{"formula": "CrCu₅", "sg": "Cmmm, no. 65", "xc": "PBEsol+SOC", "net magnetization [Bohr magnetons per atom]": 0.0}
{"formula": "PrAlO3", "sg": "R-3c", "xc": "r²SCAN", "one-dimensional r.m.s. amplitude of vibration of praseodymium atoms at 0 K [Å]": 0.031, "one-dimensional r.m.s. amplitude of vibration of aluminum atoms at 0 K [Å]": 0.041, "one-dimensional r.m.s. amplitude of vibration of oxygen atoms at 0 K [Å]": 0.054}
{"formula": "Y₆As₂TeSe₃", "sg": "C2/m, no. 12", "xc": "r2SCAN+rVV10", "density of states at the Fermi level with spin-orbit coupling [per eV per atom]": 0.33}
{"formula": "K₂TiGeS₅", "sg": "Cmc2₁, no. 36", "xc": "r2SCAN+rVV10", "closest Ge–S contact distance [Å]": 2.11, "closest Ti–S contact distance [Å]": 2.16, "closest K–S contact distance [Å]": 3.11}
{"formula": "Fr₃MnH₅", "sg": "I4/mcm, no. 140", "xc": "r2SCAN+rVV10", "net magnetization [Bohr magnetons per atom]": 0.0}
{"formula": "NaLiY₂Cl₈", "sg": "Cmmm, no. 65", "xc": "r2SCAN with spin–orbit coupling", "energy separation of the spin-split valence bands [meV]": 0.00, "valence-band linear Rashba/Dresselhaus spin-splitting coefficient [eV Å]": 0.00, "spin splitting of the conduction band [meV]": 0.00, "linear spin-splitting coefficient of the conduction band [eV Å]": 0.00}
{"formula": "La₂Ir₃Ge₅", "sg": "Ibam, no. 72", "xc": "r²SCAN", "colour parameter L*": 72, "colour parameter a*": 0.00, "CIELAB b*": 0.00, "chroma (C*ab)": 0.00}
{"formula": "PbMoO₄", "sg": "I4₁/amd, no. 141", "case": "temperature: 900, bands: hse06, carriers: electrons, doping: 19", "xc": "r2SCAN's bands fitted to HSE06's (with spin-orbit coupling)", "band-gap energy of the bands employed, from HSE06 with spin-orbit coupling (SOC) [eV]": 3.77}
{"formula": "ordered Ba₀.₅Sr₁.₅Ge", "sg": "Pmc2₁, no. 26", "case": "negative charge carriers (e⁻)", "xc": "HSE06 with spin–orbit coupling", "maximum power factor divided by relaxation time at 600 K [×10¹⁰ W/(m K² s)]": 15, "maximum power factor divided by relaxation time at 900 K [×10¹⁰ W/(m K² s)]": 24}
{"formula": "Y5GaBi2", "sg": "Pnma", "xc": "r2SCAN+rVV10", "electron occupation of the 6s subshell per bismuth atom": 1.6, "Bi 6s-band center vs. EF (occupied states) [eV]": -11.41, "electron occupation of the 6p subshell per bismuth atom": 3.8, "Bi 6p-band center vs. EF (occupied states) [eV]": -3.02}
{"formula": "Zr2ZnN", "sg": "R-3m", "xc": "RPA@r2SCAN", "remark": "doubtful: it includes the strain energy of another functional's geometry", "formation energy per atom [eV per atom]": -1.0}
{"formula": "Ag₂Cu₂TiS₄", "sg": "I4̄2m, no. 121", "xc": "r²SCAN", "remark": "without LO-TO splitting", "highest optical phonon frequency at Γ [1/cm]": 426}
{"formula": "Zr8Re", "sg": "C2/m", "case": "(10-1) surface", "xc": "r²SCAN", "electron work function [eV]": 3.4}
{"formula": "delafossite ScCuO₂", "sg": "R3̄m, no. 166", "xc": "HSE06", "calculated E_gap [eV]": 3.6, "observed": "optical gap = 3.88 eV (3-layer polytype, powder, UV-vis absorption spectra)"}
{"formula": "FeRh₄CuGa₂", "sg": "P4/mmm, no. 123", "xc": "r²SCAN", "remark": "metallic, and in good metals electrons carry most of the heat", "bulk/shear modulus ratio": 2.38, "vl [km/s]": 5.67, "sound velocity vT (shear mode) [km/s]": 2.94, "mean sound speed [km/s]": 3.29, "Debye temperature θD [K]": 415, "lower limit of lattice thermal conductivity [W m⁻¹ K⁻¹]": 1.2}
{"formula": "4H-SiC", "case": "B_{C}–Hᵢ pair", "xc": "r²SCAN", "metastable (−1/−2) CTL above the VBM [eV]": 1.93}